Calculated properties

Crystal & Space group & Case & lab value & Theory & Remark & Result \\
\hline
NiRe2O8 & P-3m1 & +1% biaxial strain in the (0001) plane & - & DFT-PBEsol & - & magnetic moment per atom 0.18 μB/atom \\
HfZrAu2 & P4mm & - & - & DFT-HSE06 & - & computed energy gap 0.00 eV \\
AsScTe$_3$ & Pnma & - & - & r2SCAN+rVV10 & - & G-modulus 14 GPa; elastic modulus 36 GPa \\
Ni-In-Sn compound Ni$_2$InSn$_3$ & Pn$\bar{3}$m & - & - & r2SCAN+rVV10 & - & atomic volume 19.5 Å³ per atom \\
Mg$_2$Ir$_3$PtGe$_4$ (magnesium iridium platinum germanide) & P$\bar{4}$m2 & - & - & DFT-r2SCAN & metallic, and in good metals electrons carry most of the heat & bulk-to-shear modulus ratio 4.40; P-wave velocity V$_P$ 4.32 km s⁻¹; transverse elastic wave velocity v$_t$ 1.80 km s⁻¹; average elastic wave velocity v$_m$ 2.04 km s⁻¹; Debye temperature 236 K; minimum phonon thermal conductivity 0.67 W/m·K \\
CaSnSeS & Pmm2 & electrons & - & HSE06 with spin–orbit coupling & - & Seebeck coefficient at 900 K and a carrier concentration of 1e+18 cm⁻³ 25 μV K⁻¹; Seebeck coefficient at 900 K and a carrier concentration of 1e+19 cm⁻³ -141 μV K⁻¹; Seebeck coefficient at 900 K and a carrier concentration of 1e+20 cm⁻³ -142 μV K⁻¹ \\
RbVS$_2$ (rubidium vanadium sulfide) & R$\bar{3}$m & - & - & DFT-HSE06 & - & maximum local spin moment 1.905 μ_B \\
In$_6$WO$_{12}$ (indium tungsten oxide) & R$\bar{3}$ & - & volume 12.19 Å³/atom (diffraction) & DFT-r2SCAN & - & atomic volume 12.3 Å³ per atom \\
AsCu$_2$S$_3$ & Cmc2$_1$ & - & - & DFT-r2SCAN & - & unscreened Drude ħω_p 2.38 eV; smallest principal Drude plasma energy ħω_p 1.89 eV; position of the lowest plasmon resonance 8.92 eV; solar absorptance α$_s$ (opaque) 71 %; visible light transmittance of a 10 nm film 71 %; width of the hyperbolic region 0.00 eV \\
FeRuP$_4$ (iron ruthenium phosphide) & P2/m & - & - & HSE06 with spin–orbit coupling & - & Seebeck coefficient at zero doping and T = 600 K 304 μV K⁻¹; Seebeck coefficient at zero doping and T = 900 K 161 μV K⁻¹ \\
Pt2AuGa2 & P4/mbm & - & - & DFT-r2SCAN & - & main component V$_{zz}$ of the EFG tensor at Ga -7.24 ×10²¹ V/m²; EFG asymmetry parameter η at the Ga site 0.70; magnitude of the Ga quadrupole coupling constant 29.9 MHz; highest Ga NQR frequency 16.1 MHz \\
SSn$_6$Te$_5$ & C2/m & - & - & r2SCAN+rVV10 & - & elastic stiffness constant C$_{11}$ 87.4 GPa; elastic stiffness constant C$_{12}$ 21.1 GPa; elastic stiffness constant C$_{13}$ 35.5 GPa; elastic stiffness constant C$_{22}$ 84.2 GPa; elastic stiffness constant C$_{23}$ 36.4 GPa; elastic stiffness constant C$_{33}$ 72.3 GPa \\
potassium hydroxide & P2$_1$/c & - & - & r2SCAN0 & - & computed energy gap 6.78 eV \\
PoSe$_6$Sn$_2$ & C2/m & - & - & DFT-HSE06 & - & computed monolayer energy gap 1.47 eV \\
rhodium germanide & P2$_1$/c & - & - & DFT-r2SCAN & - & mean Rh Bader volume 16.1 Å3; mean Ge Bader volume 13.1 Å3 \\
SrAs2SeS3 & P1 & - & - & evGW0@r2SCAN & - & computed energy gap 2.61 eV \\